Simulation summary

GGA-PBEsol gives Y3Sc3C2 [#12] (C2/m configuration, 50% heteroatomic pairs) an average volume per atom of 21.8 Å3/atom. GGA-PBEsol predicts that Cd3HgSSe2Te [#8] has an average volume per atom of 28.7 Å3/atom. r2SCAN+U predicts that Sr3LaCo4O12 [#6] has an average volume per atom of 12.0 Å3/atom. r²SCAN gives Ti2Si [Pnma] an average volume per atom of 15.8 Å3/atom. PET-OMat-S (machine-learned potential) predicts that In4FeRu3Ga4 [#44] has an average volume per atom of 17.2 Å3/atom. r²SCAN predicts that Eu2Zn2As3 [C2/m] has an average volume per atom of 22.8 Å3/atom. Experiment gives it a volume of 23.24 Å³/atom (173 K, diffraction). r²SCAN gives Mg5AuIn4 [#123] an average volume per atom of 21.7 Å3/atom. r²SCAN predicts that Ti2In2N [#166] has an average volume per atom of 16.5 Å3/atom. r²SCAN gives Mg4NiCu [P6222] an average volume per atom of 17.2 Å3/atom. r²SCAN gives Ag2Au3Zn3 [#71] an average volume per atom of 16.0 Å3/atom. GGA-PBEsol predicts that VReCoPt [#10] (remark: doubtful: it relaxed to a cell whose proportions differ from the given one's by over 8%) has an average volume per atom of 12.9 Å3/atom. GGA-PBEsol gives BeCdHgS3 [#156] an average volume per atom of 21.2 Å3/atom.